Simulation summary

1. trigonal AcH2I (No. 164): HSE06 calculated minimum vertical gap between the valence and conduction bands 4.08 eV, calculated Eg (with SOC) 3.49 eV, calculated direct band gap with SOC 3.99 eV
2. orthorhombic InGa2N3 (No. 36): HSE06 calculated minimum vertical gap between the valence and conduction bands 2.15 eV
3. tetragonal K4Nb8SiO18(PO4)4 (No. 115): HSE06 calculated minimum vertical gap between the valence and conduction bands 3.49 eV, calculated Eg (with SOC) 3.49 eV
4. tetragonal Cs2RbMn2F7 (No. 139): HSE06 calculated minimum vertical gap between the valence and conduction bands 5.37 eV
5. TlCa2AcTe4 (P2/m): HSE06 calculated minimum vertical gap between the valence and conduction bands 1.68 eV, calculated Eg (with SOC) 1.03 eV, calculated direct band gap with SOC 1.64 eV
6. C16H12ClFO3S (P-1): r2SCAN+rVV10 calculated minimum vertical gap between the valence and conduction bands 3.50 eV
7. GeS (P4/nmm): HSE06 calculated minimum vertical gap between the valence and conduction bands 1.15 eV, calculated Eg (with SOC) 1.13 eV [experimental value: GeS (Pnma): smallest direct gap = 1.59 eV (single crystal, 295 K, photoreflectance), band gap = 1.7 eV (approximate value)]
8. RbK2O(NO2) (I4cm): HSE06 calculated minimum vertical gap between the valence and conduction bands 1.22 eV, calculated Eg (with SOC) 1.16 eV, calculated direct band gap with SOC 1.22 eV
9. Cs2Pm2PuS6 (C2/m): HSE06 (remark: 4f levels left out) calculated minimum vertical gap between the valence and conduction bands 2.21 eV
10. K5V3F14 (Cccm): HSE06 calculated minimum vertical gap between the valence and conduction bands 3.40 eV
11. tetragonal Li13Cr3Mn2Si10HF10 (No. 99): r2SCAN calculated minimum vertical gap between the valence and conduction bands 0.35 eV
12. orthorhombic Sr2Si5N8 (No. 31): HSE06 calculated minimum vertical gap between the valence and conduction bands 4.50 eV [experimental value: optical gap = 4.4 eV (approximate, reflection spectrum)]
13. BiMnF5 (C2/c): HSE06 calculated minimum vertical gap between the valence and conduction bands 4.21 eV, calculated Eg (with SOC) 3.65 eV
14. monoclinic Na2AcNpO6 (No. 14): HSE06 calculated minimum vertical gap between the valence and conduction bands 3.12 eV, calculated Eg (with SOC) 2.57 eV, calculated direct band gap with SOC 2.62 eV
15. triclinic C19H18ClNO (No. 2): HSE06 calculated minimum vertical gap between the valence and conduction bands 3.69 eV, calculated Eg (with SOC) 3.69 eV
16. Mg2SnAs2Se (I-4m2): HSE06 calculated minimum vertical gap between the valence and conduction bands 1.21 eV
17. stannite CuZn2InS4 (I-42m): HSE06 calculated minimum vertical gap between the valence and conduction bands 2.06 eV, crystal density 4.38 g/cm^3, formation energy with respect to competing phases 3 meV per atom
18. trigonal IrTlPbH6 (No. 156): HSE06 calculated minimum vertical gap between the valence and conduction bands 2.88 eV, calculated Eg (with SOC) 2.55 eV, calculated direct band gap with SOC 2.67 eV
19. KCu2VO4 (Pmn21): HSE06 calculated minimum vertical gap between the valence and conduction bands 3.18 eV, crystal density 3.17 g/cm^3
20. triclinic C12H8F2N2O2 (No. 2): HSE06 calculated minimum vertical gap between the valence and conduction bands 3.02 eV, calculated Eg (with SOC) 3.00 eV
21. triclinic C10H9N3 (No. 2): HSE06 calculated minimum vertical gap between the valence and conduction bands 3.52 eV, calculated Eg (with SOC) 3.45 eV
22. monoclinic Tl2LaNpS4 (No. 10): r2SCAN+rVV10 calculated minimum vertical gap between the valence and conduction bands 1.13 eV
23. rhombohedral ordered MgSe0.2S0.8 (No. 166): HSE06 calculated minimum vertical gap between the valence and conduction bands 3.89 eV, calculated Eg (with SOC) 2.78 eV, crystal density 3.02 g/cm^3, formation energy with respect to competing phases 12 meV per atom
24. orthorhombic Mg2ZnS3 (No. 36): HSE06 calculated minimum vertical gap between the valence and conduction bands 4.16 eV, crystal density 2.67 g/cm^3, formation energy with respect to competing phases 15 meV per atom
25. monoclinic Na3PaSn2Se6 (No. 12): HSE06 calculated minimum vertical gap between the valence and conduction bands 1.80 eV, calculated Eg (with SOC) 1.61 eV, calculated direct band gap with SOC 1.66 eV
26. RbPuVCl6 (P-31c): HSE06 calculated minimum vertical gap between the valence and conduction bands 2.82 eV
27. tetragonal Ce2PuO4Se (No. 123): r2SCAN+U calculated minimum vertical gap between the valence and conduction bands 0.24 eV, calculated Eg (with SOC) 0.18 eV
28. tetragonal Ca3NpN4 (No. 139): HSE06 calculated minimum vertical gap between the valence and conduction bands 2.72 eV
29. SrTaF6 (R-3m): HSE06 calculated minimum vertical gap between the valence and conduction bands 2.39 eV
30. triclinic Cs2Li2TiO4 (No. 2): HSE06 calculated minimum vertical gap between the valence and conduction bands 5.83 eV
31. orthorhombic Ho2AgO4 (No. 64): HSE06 (remark: 4f levels left out) calculated minimum vertical gap between the valence and conduction bands 1.56 eV
32. monoclinic La2TaMoN5 (No. 4): HSE06 calculated minimum vertical gap between the valence and conduction bands 0.45 eV, calculated Eg (with SOC) 0.21 eV, calculated direct band gap with SOC 0.46 eV